First-principles data

Ti2Co2Ni2GaAl in P-4m2
functional: r²SCAN
volume: 12.5 Å³/atom

cubic Ag(111)/hexagonal La(0001)
functional: r²SCAN+rVV10
work of separation W<sub>sep</sub>: 2.25 J m⁻²
closest atomic contact across the interface: 2.99 Å
work function of Ag minus that of La: 1.11 eV

orthorhombic RaPbSi<sub>2</sub>O<sub>6</sub> in Cmcm, no. 63, 300 K
functional: r²SCAN
v<sub>median</sub> of heat carriers along the axis of largest κ: 2.0 km/s

trigonal LaTiSbO<sub>6</sub> in P312, no. 149
functional: r²SCAN
remark: signs depend on the cell's orientation
d<sub>22</sub> (SHG): 1.45 pm/V

cubic Mn<sub>2</sub>FeCo(110) in F-43m, no. 216
functional: r²SCAN
work function: 4.59 eV

Li2V7Si4S16 in P1
functional: r²SCAN+rVV10
total magnetic moment per atom: 0.00 μ_B/atom

monoclinic Ba<sub>5</sub>Zn<sub>2</sub>(BO<sub>3</sub>)<sub>4</sub>F<sub>2</sub> in C2/c, no. 15, electrons
functional: r²SCAN with spin–orbit coupling
peak relaxation-time-normalized power factor at 300 K: 3.2 ×10¹⁰ W/(m K² s)
peak relaxation-time-normalized power factor at 600 K: 7.7 ×10¹⁰ W/(m K² s)
peak relaxation-time-normalized power factor at 900 K: 12 ×10¹⁰ W/(m K² s)

orthorhombic NbPt<sub>5</sub>Al<sub>4</sub> in Pmmm, no. 47
functional: r²SCAN
formation energy: -0.93 eV/atom

tetragonal La<sub>2</sub>PdThO<sub>6</sub> in P4/mmm, no. 123
functional: r²SCAN
crystallographic density D<sub>x</sub>: 7.99 g cm⁻³
decomposition energy (negative if stable): 35 meV atom⁻¹
crystal binding energy relative to isolated atoms: 6.72 eV/atom

MoRh3Ga2 in P4/mmm
functional: r²SCAN
near-Fermi-level density of states (DOS, window half-width ≈ 0.2 eV): 0.468 states/eV per atom

triclinic RuC<sub>4</sub>O<sub>4</sub>F<sub>6</sub> in P-1, no. 2
functional: r²SCAN+rVV10
Ru local moment: 0.75 Bohr magnetons

alpha-Ti in P63/mmc
functional: LDA
lattice parameter a: 2.864 Å
lattice constant c: 4.534 Å
experimental value: a = 2.952, c = 4.685 Å (polycrystal, 300 K, X-ray diffraction)

orthorhombic Rh<sub>3</sub>CuAl<sub>4</sub> in Pmmm, no. 47
functional: r²SCAN
ħω_p: 4.79 eV
root-mean-square Fermi velocity: 5.52 ×10⁵ m/s
electrical resistivity times electron MFP: 13.5 ×10⁻¹⁶ Ω m²
smallest principal plasma frequency: 4.18 eV
ω<sub>p</sub>,max: 5.28 eV
ρ<sub>0λ</sub> along the best axis: 10.7 ×10⁻¹⁶ Ω m²

trigonal Mg<sub>3</sub>BiSb in P3m1, no. 156
functional: r²SCAN and r²SCAN+rVV10
refractive index n<sub>⊥</sub> for polarisation normal to c: 3.495
refractive index for light polarized along the c axis: 3.740

orthorhombic TaCo(110) in Cmcm, no. 63, 12.7 Å thick film
functional: HISS
work function: 4.09 eV

tetragonal Ag<sub>3</sub>BiO<sub>3</sub> in I4<sub>1</sub>, no. 80, Bi<sub>i</sub>
functional: r²SCAN with HSE06 band edges
remark: further charges may be stable
(+1/+3) transition level above the valence band: 1.17 eV
(+1/+3) transition level below the conduction band: 1.45 eV
(0/+1) donor level above the valence band: 1.63 eV
donor ionization energy (0/+1): 0.98 eV
acceptor ionization energy (-1/0): 1.68 eV
(-1/0) acceptor level below the conduction band: 0.94 eV